DFT results

We ran LDA on MoSSe (space group P6_3mc) and found that its calculated bandgap is 0.6 eV. When MoSSe (P3m1) is measured, the optical gap is 1.78 eV (film, 1 layer, 0 K, photoluminescence of the neutral exciton).